First-principles data

Task: estimate the DFT (r2SCAN) result for tetragonal Ti<sub>2</sub>Pt<sub>2</sub>GaBi intermetallic (#122).
Answer: shear modulus of elasticity 52.7 GPa, Young's modulus E 140 GPa, Poisson's ratio σ 0.33, crystallographic density D<sub>x</sub> 10.9 g/cc, incompressibility K 139 GPa and universal elastic anisotropy index 0.24

Q: What does DFT (r2SCAN) give for tetragonal Ir<sub>3</sub>Ga<sub>2</sub>Al intermetallic (#123)?
A: The shear modulus of elasticity is 83.4 GPa, the Young's modulus E is 225 GPa, the Poisson's ratio σ is 0.35, the crystallographic density D<sub>x</sub> is 15 g/cc, the incompressibility K is 248 GPa and the universal elastic anisotropy index is 0.10.

Task: estimate the DFT (r2SCAN) result for MgIr8Al7 (R-3m).
Answer: shear modulus of elasticity 142 GPa and Young's modulus E 355 GPa

Task: estimate the DFT (r2SCAN) result for orthorhombic ReCo<sub>5</sub> intermetallic (#59).
Answer: shear modulus of elasticity 114 GPa and Young's modulus E 295 GPa

Task: estimate the r2SCAN+rVV10 result for trigonal potassium calcium scandium chloride (KCaScCl<sub>6</sub>) (#163).
Answer: shear modulus of elasticity 7.9 GPa, Young's modulus E 20.8 GPa, Poisson's ratio σ 0.32, crystallographic density D<sub>x</sub> 2.15 g/cc, incompressibility K 16.3 GPa and universal elastic anisotropy index 2.0

Q: What does DFT (r2SCAN) give for ThCr2Si2-type CeIr<sub>2</sub>Si<sub>2</sub>?
A: The shear modulus of elasticity is 116 GPa, the Young's modulus E is 280 GPa, the Poisson's ratio σ is 0.20, the crystallographic density D<sub>x</sub> is 11.3 g/cc, the incompressibility K is 156 GPa and the universal elastic anisotropy index is 0.22.

Q: What does DFT (r2SCAN) give for orthorhombic Li<sub>2</sub>Cu<sub>7</sub>Zn<sub>3</sub> intermetallic (#69)?
A: The shear modulus of elasticity is 45 GPa and the Young's modulus E is 118 GPa.

Task: estimate the DFT (r2SCAN) result for monoclinic Co<sub>5</sub>Ga intermetallic (#12).
Answer: shear modulus of elasticity 76.6 GPa, Young's modulus E 202 GPa, Poisson's ratio σ 0.32, crystallographic density D<sub>x</sub> 8.93 g/cc, incompressibility K 189 GPa and universal elastic anisotropy index 3.3

Task: estimate the r2SCAN+rVV10 result for rhombohedral Mg<sub>3</sub>Bi<sub>2</sub> intermetallic (#167).
Answer: shear modulus of elasticity 18.6 GPa, Young's modulus E 47.7 GPa, Poisson's ratio σ 0.28, crystallographic density D<sub>x</sub> 5.72 g/cc, incompressibility K 34.2 GPa and universal elastic anisotropy index 0.80
As measured, Mg3Bi2 (P-3m1) has a shear modulus of 13.4 GPa (resonant ultrasound spectroscopy), a Young's modulus of 36 GPa (by resonant ultrasound spectroscopy) and a density of 5.945 g/cm³ (298 K). As measured, Mg3Bi2 (trigonal CaAl2Si2-type, P-3m1) has a bulk modulus of 37 GPa (300 K, equation of state fit to powder XRD).

Q: What does DFT (r2SCAN) give for RbNdMo2O8 (Pbcn)?
A: The shear modulus of elasticity is 15.6 GPa, the Young's modulus E is 40.2 GPa, the Poisson's ratio σ is 0.29, the crystallographic density D<sub>x</sub> is 4.47 g/cc, the incompressibility K is 27.6 GPa and the universal elastic anisotropy index is 2.0.

Q: What does r2SCAN+rVV10 give for orthorhombic indium sulfide (In<sub>2</sub>S<sub>3</sub>) (#44)?
A: The shear modulus of elasticity is 14.2 GPa, the Young's modulus E is 36.8 GPa, the Poisson's ratio σ is 0.29, the crystallographic density D<sub>x</sub> is 4.18 g/cc, the incompressibility K is 29.0 GPa and the universal elastic anisotropy index is 2.8.
Measurements on In2S3 (I41/amd) find a density of 4.63 g/cm³ and a bulk modulus of 63 GPa (powder, high-pressure X-ray diffraction).

Q: What does DFT (r2SCAN) give for triclinic lanthanum hafnium oxide (La<sub>4</sub>Hf<sub>3</sub>O<sub>12</sub>) (#2)?
A: The shear modulus of elasticity is 63.0 GPa, the Young's modulus E is 167 GPa, the Poisson's ratio σ is 0.32, the crystallographic density D<sub>x</sub> is 7.66 g/cc, the incompressibility K is 154 GPa and the universal elastic anisotropy index is 0.21.

Q: What does DFT (r2SCAN) give for trigonal C1 Ho2 N2 O2 (#164)?
A: The shear modulus of elasticity is 28.7 GPa, the Young's modulus E is 80.5 GPa, the Poisson's ratio σ is 0.40, the crystallographic density D<sub>x</sub> is 7.00 g/cc, the incompressibility K is 137 GPa and the universal elastic anisotropy index is 5.9.

Q: What does DFT (r2SCAN) give for orthorhombic holmium iridium silicide (HoIrSi) (#62)?
A: The shear modulus of elasticity is 82.3 GPa, the Young's modulus E is 210 GPa, the Poisson's ratio σ is 0.28, the crystallographic density D<sub>x</sub> is 12.1 g/cc, the incompressibility K is 159 GPa and the universal elastic anisotropy index is 0.59.

Q: What does DFT (r2SCAN) give for hexagonal tantalum ruthenium germanide (TaRuGe) (#187)?
A: The shear modulus of elasticity is 93.9 GPa, the Young's modulus E is 249 GPa, the Poisson's ratio σ is 0.32, the crystallographic density D<sub>x</sub> is 12.9 g/cc, the incompressibility K is 235 GPa and the universal elastic anisotropy index is 0.74.

Q: What does DFT (r2SCAN) give for tetragonal Sc<sub>4</sub>IrAg<sub>3</sub> intermetallic (#123)?
A: The shear modulus of elasticity is 25.5 GPa, the Young's modulus E is 70.8 GPa, the Poisson's ratio σ is 0.39, the crystallographic density D<sub>x</sub> is 7.59 g/cc, the incompressibility K is 103 GPa and the universal elastic anisotropy index is 6.1.